Calculated properties

Calculations on scheelite-type NH₄TcO₄ with r2SCAN+rVV10 (remark: without LO-TO splitting) yield a highest-frequency Γ mode without LO–TO splitting of 3371 cm^-1.
With r2SCAN+rVV10, we obtain for beta-ferrous selenide (space group P4/nmm, tetragonal) (remark: without LO-TO splitting) a highest-frequency Γ mode without LO–TO splitting of 277 cm^-1.
With EAM (force field), we obtain for MgTi₃Fe₈ (space group R3m, rhombohedral) (remark: without LO-TO splitting) a highest-frequency Γ mode without LO–TO splitting of 401 cm^-1.
Calculations on BaLaTe₂ (space group R-3m, rhombohedral) (-1% (0001) biaxial strain) with DFT-HSE06 (remark: without LO-TO splitting) yield a highest-frequency Γ mode without LO–TO splitting of 141 cm^-1.
With DFT-PBEsol, we obtain for LuSe2 (space group C2/m) (remark: without LO-TO splitting) a highest-frequency Γ mode without LO–TO splitting of 283 cm^-1.
Calculations on BaCr(AsO₄)₂ (space group C2/m, monoclinic) with r2SCAN+U (remark: without LO-TO splitting) yield a highest-frequency Γ mode without LO–TO splitting of 908 cm^-1.
With DFT-r2SCAN, we obtain for ordered Al₀.₅Sc₀.₅N (space group C2/m, monoclinic) (+1.5% (100) biaxial strain) (remark: without LO-TO splitting) a highest-frequency Γ mode without LO–TO splitting of 761 cm^-1.
With DFT (LDA), we obtain for ordered Mg₀.₅Hg₀.₅S (space group P3m1, trigonal) (remark: without LO-TO splitting) a highest-frequency Γ mode without LO–TO splitting of 345 cm^-1.
Calculations on Ba₂LuZrO₆ (space group C2/m, monoclinic) with DFT-r2SCAN (remark: without LO-TO splitting) yield a highest-frequency Γ mode without LO–TO splitting of 725 cm^-1.
With r2SCAN+D3(BJ), we obtain for MgGa₂SnO₆ (space group R3, rhombohedral) (remark: without LO-TO splitting) a highest-frequency Γ mode without LO–TO splitting of 685 cm^-1.
Calculations on Ti2WB2 (space group P4/mbm) with DFT-PBEsol (remark: without LO-TO splitting) yield a highest-frequency Γ mode without LO–TO splitting of 675 cm^-1.
With r2SCAN+rVV10, we obtain for ordered SrTe₀.₇₅S₀.₂₅ (space group P2/c, monoclinic) (remark: without LO-TO splitting) a highest-frequency Γ mode without LO–TO splitting of 184 cm^-1.
With DFT-PBEsol, we obtain for PbSnSe₂ (space group P4/mmm, tetragonal) (-0.8% (001) biaxial strain) (remark: without LO-TO splitting) a highest-frequency Γ mode without LO–TO splitting of 103 cm^-1.
Calculations on Sn₂TiS₃Se₃ (space group R3, rhombohedral) with r2SCAN+rVV10 (remark: without LO-TO splitting) yield a highest-frequency Γ mode without LO–TO splitting of 337 cm^-1.
Experimentally, ZnGeAs2 (I-42d) has a highest zone-centre phonon of 276 cm⁻¹ (room-temperature micro-Raman). Calculations on zinc germanium diarsenide (space group P-4m2, tetragonal) with DFT-r2SCAN (remark: without LO-TO splitting) yield a highest-frequency Γ mode without LO–TO splitting of 284 cm^-1.
Calculations on GeSi₁₀C (space group P3m1, trigonal) (+1.5% (11-20) biaxial strain, out-of-plane dimension fixed) with DFT-r2SCAN (remark: without LO-TO splitting) yield a highest-frequency Γ mode without LO–TO splitting of 716 cm^-1.